Computed values

[r2SCAN+rVV10] 3R-CNb₂S₂: barrier to sliding = 1.63 meV/Å²
[PBEsol+D3] ordered In₀.₂₅Ga₀.₇₅Sb (space group P4̄3m, No. 215) (remark: doubtful: it includes the strain energy of another functional's geometry): energy of mixing from GaSb and InSb in the F-43m structure = 8.775 meV/atom
[TASK] B₂O₃ (space group Fdd2, No. 43): calculated band gap = 7.7 eV [experimental value: B2O3 (amorphous): optical gap = 7.2 eV (UV absorption edge)]
[PBE] iron sulfide (Fe₂S₃) (space group R3̄c, No. 167): volume = 14 Å³ per atom
[MACE-MPA-0 (machine-learned potential)] TaRhAl₂ intermetallic (space group P4/mmm, No. 123) (remark: without LO-TO splitting): highest zone-center phonon frequency = 323 cm⁻¹
[PBE] Na4SiS4 (space group P42/nmc): net magnetic moment = 0.0 μB per atom
[r2SCAN+rVV10] potassium manganese phosphide (KMnP) (space group P4/nmm, No. 129): density-of-states mass of the electrons = 3.70 mₑ, electron mass in the lightest direction = 1.44 mₑ, electron mass in the heaviest direction = 1.60 mₑ, electrons' distance to the next band at their edge = 0.00 eV, density-of-states mass of the holes = 2.85 mₑ, hole mass in the lightest direction = 0.51 mₑ
[linear response in r2SCAN] Sc2PbC (space group P63/mmc): electron-phonon coupling λ in r2SCAN = 0.34
[r²SCAN] NaLiPb2F6 (space group R3): net magnetic moment = 0.0 μB per atom
[PBEsol] gallium aluminum phosphide (GaAl₂P₃) (space group I4̄m2, No. 119): bulk modulus = 86 GPa
[r2SCAN+D4] silver hafnium bromide (Ag₂HfBr₆) (space group R3̄, No. 148): net magnetic moment = 0.0 μB per atom
[PET-OMAD, anharmonic (SCPH) (on a structure that the potential relaxed and DFT didn't)] tantalum nitride (Ta₃N₄) (space group Pm3̄m, No. 221), temperature: 300: lowest static frequency in the superlattice at 300 K by SCPH in a learned potential = 69 cm⁻¹, static frequency of the softest mode that doubles the cell at 300 K by SCPH in a learned potential = 69 cm⁻¹, anharmonicity σ at 300 K by SCPH in a learned potential = 0.20, vibrational free energy at 300 K by SCPH in a learned potential = 38.8 meV per atom, temperature from which it is stable by SCPH in a learned potential = 0.0 K
[PBEsol] SScSi (space group P4/nmm, No. 129): phonon-limited resistivity at 300 K along the best direction = 10.24 μΩ cm, ratio of the highest to the lowest resistivity by direction = 20.36, phonon-limited resistivity at 77 K by Ziman's formula = 1.23 μΩ cm, rise of the phonon-limited resistivity with temperature at 300 K = 0.41 % per K, Drude lifetime of the electrons at 300 K = 11.5 fs, plasma energy in PBEsol = 5.33 eV
[vdW-DF-cx] A7 Sb, +1% biaxial strain in the (0001) plane: energy relative to the unstrained cell = 1.783 meV/atom, mean in-plane stress, positive in tension = 0.942 GPa
[r2SCAN+rVV10] Ta2Te (space group P4/mmm): net magnetic moment = 0.0 μB per atom
[r²SCAN] bismuth chloride (BiCl₃) (space group Pnma, No. 62): electronic permittivity = 4.50
[r2SCAN+rVV10] Zn2P2Se6 (space group R-3): density = 4.86 g/cm³, energy above competing phases = -14 meV/atom, cohesive energy = 3.05 eV/atom
[r²SCAN] HfTaRu₂ intermetallic (space group Fm3̄m, No. 225): formation energy = -0.6 eV per atom
[HSE06] BiTeCl (space group P63mc): calculated band gap = 1.7 eV [experimental value: band gap = 0.7 eV (polar hexagonal layered, optical spectroscopy)]
[PBE+D3(BJ)] BrMoP (space group R3m, No. 160), 2D sheet, 1 layer: cleavage energy = 1.0 J/m²
[r2SCAN+rVV10] C15 CaRh₂: density = 7.83 g/cm³, energy above competing phases = 8 meV/atom, cohesive energy = 5.04 eV/atom, states at Fermi level = 1.12 per eV per atom
[HSE06] OSTi (space group P2₁3, No. 198): calculated band gap = 2.4 eV
[PBEsol+DMFT at 1200 K] FeTi2VO7 (space group P-1), double counting: following, kelvin: 1200: magnetic ions' share of the states at the poorer edge of the gap by DMFT, taken as 0 if there is no gap or a wide band sets it = 73 %
[PBEsol] fluorite-type H₂Lu: density of states within about 0.2 eV of the Fermi level = 0.191 states/eV per atom, mean Fermi velocity = 7.205 10⁵ m/s, Drude plasma energy (mean over directions) = 5.133 eV, resistivity times mean free path, ρλ (mean over directions) = 13.74 10⁻¹⁶ Ω m²